{"formula": "Cs2Mn3S4", "sg": "Ibam", "xc": "r2SCAN+rVV10", "average electron effective mass [mₑ]": 3.90}
{"formula": "monoclinic MnAl2I6Br2", "sg": "C2/m", "xc": "r2SCAN+U+rVV10", "mean atoms-in-molecules (AIM) charge on Mn [e]": 1.22, "mean atoms-in-molecules (AIM) charge on Al [e]": 2.24, "mean atoms-in-molecules (AIM) charge on I [e]": -0.69, "mean atoms-in-molecules (AIM) charge on Br [e]": -0.79}
{"formula": "tetragonal KCuBi2O2Se2", "sg": "P-4m2", "xc": "HSE", "volume per atom [Å³/atom]": 20.1}
{"formula": "orthorhombic Ca3Pd2Sn7", "sg": "Cmmm", "xc": "r²SCAN", "wavelength of the reflectance dip [nm]": 480, "reflectance at the local minimum of the reflection spectrum [%]": 52}
{"formula": "orthorhombic ordered Hg0.5Cd0.5Te", "sg": "Pmn21", "xc": "r2SCAN+rVV10", "main component Vzz of the EFG tensor at Cd [×10²¹ V/m²]": 0.25, "asymmetry parameter η of the Cd EFG tensor": 0.72}
{"formula": "tetragonal ordered Ti0.5Zr0.5VSi", "sg": "I4mm", "xc": "MACE-MPA-0 (machine-learned potential)", "polycrystalline shear modulus in the Voigt-Reuss-Hill approximation [GPa]": 77.14, "modulus of elasticity (Hill average) [GPa]": 195.1, "elastic constant C11 [GPa]": 189.2, "elastic constant C12 [GPa]": 132.4, "elastic constant C13 [GPa]": 81.50, "elastic constant C33 [GPa]": 275.6}
{"formula": "hexagonal CmNi2Pt3", "sg": "P6/mmm", "xc": "r²SCAN", "interband imaginary permittivity ε″ at 3 eV": 15, "interband imaginary permittivity ε″ at 5 eV": 6.2}
{"formula": "tetragonal SrAg2SnSi", "sg": "I4mm", "xc": "r²SCAN", "volume per atom [Å³/atom]": 22.8}
{"formula": "In2GaAl2N5", "sg": "I-4m2", "xc": "LDA", "average electron effective mass [mₑ]": 0.16}
{"formula": "orthorhombic In2C", "sg": "Pma2", "xc": "r²SCAN", "volume per atom [Å³/atom]": 20.9}
{"formula": "Na3PmDy2Te6", "sg": "C2/m", "xc": "r2SCAN+rVV10", "average electron effective mass [mₑ]": 0.45}
{"formula": "monoclinic Zn2PN3", "sg": "Cm", "case": "Ge_Zn, 1-in-12 replacement", "xc": "AM05", "computed widest DOS gap near the Fermi level EF [eV]": 1.630, "computed highest occupied to lowest unoccupied eigenvalue gap [eV]": 1.630, "expt.": "undoped Zn2PN3 (Cmc21): band gap = 4.2 eV (powder, N K-edge X-ray emission and absorption spectroscopy)"}
{"formula": "Cu2BSe3", "sg": "Cmc21", "xc": "r²SCAN", "abs(CQ) for B [MHz]": 0.538, "maximum boron nuclear quadrupole resonance (NQR) frequency [MHz]": 0.281}
{"formula": "rhombohedral Mg7SCl12", "sg": "R-3", "xc": "r²SCAN", "energy separation ΔE to the next valence band [eV]": 0.06}
{"formula": "Sr3Ag4Sb4", "sg": "Immm", "xc": "r2SCAN+rVV10", "strontium 4d density of states at the Fermi energy per eV per strontium atom": 0.12, "silver 4d density of states at the Fermi energy per eV per silver atom": 0.038, "antimony 5s density of states at the Fermi energy per eV per antimony atom": 0.013, "antimony 5p density of states at the Fermi energy per eV per antimony atom": 0.25}
{"formula": "chalcopyrite Ga0.5Al0.5P", "case": "Ga_Al, under the most favorable growth conditions for the defect", "xc": "r2SCAN with HSE06 band edges", "formation energy with the Fermi level at midgap [eV]": 0.01}